DFT results

With HSE, we obtain for AlCl4F4Rb2Sc (space group I4/mmm, No. 139) a calculated band gap of 6.0 eV.
Calculations on MnP2SZr (space group Cmmm, No. 65) with r2SCAN+rVV10 yield a volume of 16 Å³ per atom.
With r2SCAN+D3, we obtain for NdB4 (space group P4/mbm) a volume of 11 Å³ per atom. When it is measured, the volume is 10.56 Å³/atom (diffraction).
With r²SCAN, we obtain for Mo5TiV6 (space group Cmmm, No. 65) a shear modulus of 45 GPa and a Young's modulus of 126 GPa.
With HSE, we obtain for ordered SrTe0.5Se0.5 (space group R3m, No. 160) a calculated band gap of 2.6 eV.
With r2SCAN+rVV10, we obtain for Ge4P3 (space group R-3m, No. 166) a mean Bader charge (Ge) of 0.53 e and a mean Bader charge (P) of -0.70 e.
With r2SCAN with the coupling to phonons, we obtain for As3Ge3Ti10 (space group P-62m, No. 189) a Sommerfeld coefficient γ in r2SCAN, with any correction for spin-orbit coupling of 30.55 mJ/(mol K²).
With TASK, we obtain for HfNbSnTi (space group P4mm, No. 99) ((001) in-plane biaxial strain of +1.6%) a calculated band gap of 0.0 eV.
Calculations on As4GeHg2Si (space group I-4, No. 82) with r2SCAN+rVV10 yield a mean phonon frequency (Hg) of 63 cm-1, a mean phonon frequency (Ge) of 184 cm-1, a mean phonon frequency (Si) of 326 cm-1 and a mean phonon frequency (As) of 175 cm-1.
With r2SCAN+rVV10 with HSE06 band edges, we obtain for GaSe(0001) (P-6m2) deposited on Si3N4(0001) (P63/m) a valence offset (film less substrate) of -0.06 eV and a conduction offset (film less substrate) of -4.07 eV.
Calculations on neutral O at an interstitial site in Nb2Ni3Rh3 (space group Pmmm, No. 47) (32-atom host supercell) with r²SCAN yield a largest shift of a host atom of 0.113 Å.
With r2SCAN+U+rVV10, we obtain for Cl9Cs3Mo2 (space group P63/mmc, No. 194) (evaluated at temperature T = 300 K) a median free path (heat carriers) of 14 nm, a median speed (heat carriers) of 1.5 km/s and a median lifetime (heat carriers) of 7.9 ps.
Calculations on FMoO (space group P3m1, No. 156) with HSE yield a sizes of the largest moments within atomic spheres (Mo) of 1.72 μB.
With r2SCAN+rVV10, we obtain for AuO4Se (space group P-1, No. 2) a hole mass (at 19° from a) of 1.6 m_e, a hole mass (at 14° from [110]) of 12 m_e and a hole mass (at 7° from the normal to the ab plane) of 27 m_e.
Calculations on a Cr-on-Ca substitution in titanite-type CaGe2O5 (space group C2/c, No. 15) (sublattice concentration 1/4) with HSE yield a calculated widest gap near the Fermi level of 2.513 eV, a calculated gap between filled and empty levels of 2.513 eV, a net spin moment of the cell of 4 μB and a largest spin moment on one atom of 3.347 μB.
Calculations on BaCu3F12Li4 (space group Im-3, No. 204) with r2SCAN+U yield a net moment of 0.1 μB per atom.
Calculations on the (001) surface of Y2NbRu2 (space group Immm) (ending in Y over NbRu2) with r²SCAN yield a tensile surface stress averaged over directions of 1.0 N/m.
Calculations on Br6MnNp (space group R-3, No. 148) with r2SCAN+U+rVV10 yield an energy above hull of 12 meV/atom, a density of 5.28 g/cm³ and a formation energy with spin-orbit coupling of -1.454 eV/atom.
Calculations on Ag3Bi3InSe8 (space group R-3m, No. 166) with r2SCAN+rVV10 yield a reflectance (450 nm) of 54 %, a reflectance (550 nm) of 53 %, a reflectance (633 nm) of 47 % and a reflectance (650 nm) of 46 %.
With r2SCAN+rVV10, we obtain for BaBiSe3 (space group C2/m, No. 12) a nearest neighbours (Se–Se) of 2.43 Å, a nearest neighbours (Bi–Se) of 2.66 Å and a nearest neighbours (Ba–Se) of 3.24 Å.
Calculations on amorphous Ge5Te81Se14 with r2SCAN+rVV10 (remark: a learned potential made the glass; its conductivities tend to be high) yield a Cahill-Pohl minimum thermal conductivity at 300 K of 0.23 W/(m K), a Cahill-Pohl minimum thermal conductivity at high temperature of 0.23 W/(m K), a longitudinal speed of sound of 2.15 km/s and a transverse speed of sound of 1.13 km/s.
With r²SCAN, we obtain for B4Co5Y2 (space group Fmmm, No. 69) an elastic constant (C11) of 388 GPa, an elastic constant (C12) of 98.6 GPa, an elastic constant (C13) of 117 GPa, an elastic constant (C22) of 271 GPa, an elastic constant (C23) of 151 GPa and an elastic constant (C33) of 353 GPa.
Calculations on InMnS7Y3 (space group P63, No. 173) (evaluated at temperature T = 600 K) with r²SCAN yield a cubic forces at classical thermal displacements percent of harmonic of 26, a four phonon percent of heat carrying phonons scattering of 12 and a tunnelling percent of conductivity of 43.
Calculations on R-Nb2O5 with HSE yield a shortest distance from O to its first shell of neighbours of 1.761 Å and a longest distance from O to its first shell of neighbours of 2.187 Å.
With r²SCAN, we obtain for Ag2Ca2Ge2Sr (space group R-3m, No. 166) a quadrupole coupling size (Ca) of 1.14 MHz, a highest NQR line (Ca) of 0.245 MHz, a field gradient Vzz (Ag) of 17.8 ×10²¹ V/m², a field gradient's asymmetry (Ag) of 0.00, a field gradient Vzz (Ge) of 0.74 ×10²¹ V/m² and a field gradient's asymmetry (Ge) of 0.00.
With r2SCAN+D3(BJ), we obtain for Nb2Re2S5Te3 (space group P3m1) a lattice constant a of 3.372 Å, a lattice constant c of 25.10 Å, a density of 7.399 g/cm³, a mean distance to the nearest neighbour of 2.534 Å, a shortest distance from Re to its first shell of neighbours of 2.380 Å and a longest distance from Re to its first shell of neighbours of 2.690 Å.
Calculations on a neutral Pd vacancy (5-fold site) in CuGa4Pd3Y2 (space group P-4m2, No. 115) (30-atom supercell, referenced to the pure elements) with GGA-PBEsol yield a defect formation energy of 1.7 eV.
Calculations on CuLaMgP2 (space group P3m1, No. 156) with GGA-PBEsol yield a lowest optical phonon at the zone centre (negative if imaginary) of 104.0 cm⁻¹.
Calculations on the (111) surface of NiGaCr4Se8 (space group F-43m) (ending in Ga over 4 Se) with r²SCAN yield a work function of 5.9 eV.
Calculations on Al2FeO4 (space group I41/amd, No. 141) (evaluated at temperature T = 600 K) with r2SCAN+U yield a median free path (heat carriers) of 17 nm, a median speed (heat carriers) of 4.1 km/s and a median lifetime (heat carriers) of 3.9 ps.
With r²SCAN, we obtain for Mg2IrIn (space group P63/mmc) a field gradient Vzz (Mg) of -0.98 ×10²¹ V/m², a field gradient's asymmetry (Mg) of 0.00, a quadrupole coupling size (Mg) of 4.72 MHz, a highest NQR line (Mg) of 1.42 MHz, a field gradient Vzz (In) of 31.3 ×10²¹ V/m² and a field gradient's asymmetry (In) of 0.00.
With r²SCAN, we obtain for CdCu2Nd2 (space group Cmmm, No. 65) a mean phonon frequency (Nd) of 83 cm-1, a mean phonon frequency (Cu) of 129 cm-1 and a mean phonon frequency (Cd) of 77 cm-1.